Computed values

When KSnVSe4 [Pm] is calculated with r2SCAN+rVV10, the net magnetic moment is 0.00 μB per atom.
We ran DFT-r2SCAN on orthorhombic VCsN2 [Cmce] and found that its net magnetic moment is 0.00 μB per atom.
When orthorhombic ordered V5Ge1.5Si1.5 [Fmm2] is calculated with DFT-r2SCAN, the net magnetic moment is 0.00 μB per atom.
We ran DFT-r2SCAN on tetragonal Bi2Ca2Sr2O [I4/mmm] and found that its net magnetic moment is 0.00 μB per atom.
We ran DFT-r2SCAN on rhombohedral Fe3Y [R-3m] and found that its net magnetic moment is 1.62 μB per atom. When it is measured, the saturation moment per atom is 1.25 μB.
When ThMnFeGa2 [I-4m2] is calculated with DFT-r2SCAN, the net magnetic moment is 0.24 μB per atom.
We ran r2SCAN+U on monoclinic FeCaSbO5 [C2/c] and found that its net magnetic moment is 0.00 μB per atom.
We ran r2SCAN+U on trigonal VPuLiF6 [P-31c] and found that its net magnetic moment is 0.89 μB per atom.
When Pu2C3-type thorium sesquicarbide is calculated with DFT-r2SCAN, the net magnetic moment is 0.00 μB per atom.
We ran DFT-r2SCAN on rhombohedral Zr7B3 [R-3m] and found that its net magnetic moment is 0.00 μB per atom.
We ran HLE17 on monoclinic manganese metagermanate [C2/c] (magnetic moments reversed on every other (001) plane) and found that its net magnetic moment is 0.00 μB per atom.
We ran PBE+D3 on hexagonal Co3Nb [P63mc] and found that its net magnetic moment is 0.48 μB per atom. In the lab, Co3Nb (C15, Fd-3m) shows a saturation moment per atom of 0.128 μB.
When rhombohedral Ca2O4H2 [R-3m] is calculated with DFT-r2SCAN, the net magnetic moment is 0.00 μB per atom.
When LuNi2B2C [I4/mmm] is calculated with vdW-DF3-opt2, the net magnetic moment is 0.00 μB per atom.
We ran r2SCAN-L on orthorhombic Al2CoSO8 [Cmmm] and found that its net magnetic moment is 0.08 μB per atom.
We ran DFT-r2SCAN on orthorhombic CuLiNa4F8 [Cmmm] and found that its net magnetic moment is 0.00 μB per atom.
When CaMnTi(PO4)3 [Cc] is calculated with r2SCAN+U, the net magnetic moment is 0.22 μB per atom.
We ran r2SCAN+U on trigonal barium cobalt tantalate [P-3m1] and found that its net magnetic moment is 0.00 μB per atom. Experiment gives it a saturation moment per atom of 0.1033 μB (hexagonal (trigonal) triple perovskite, powder, 2.1 K, magnetisation isotherm).
We ran DFT-r2SCAN on HfTi3N2 [Amm2] and found that its net magnetic moment is 0.00 μB per atom.
We ran DFT-r2SCAN on cubic PuUK2O6 [Fm-3m] and found that its net magnetic moment is 0.40 μB per atom.
We ran r2SCAN+rVV10 on rhombohedral AmTlTe2 [R-3m] and found that its net magnetic moment is 0.00 μB per atom.
We ran DFT-r2SCAN on tetragonal Mn3Ge5 [P-4n2] and found that its net magnetic moment is 0.01 μB per atom.
When B2 RhMn is calculated with DFT-PBEsol, the net magnetic moment is 2.02 μB per atom.
When cubic MnRb2Cl6 [Fm-3m] (up-up-down-down magnetic structure) is calculated with HSE06+SOC, the net magnetic moment is 0.00 μB per atom.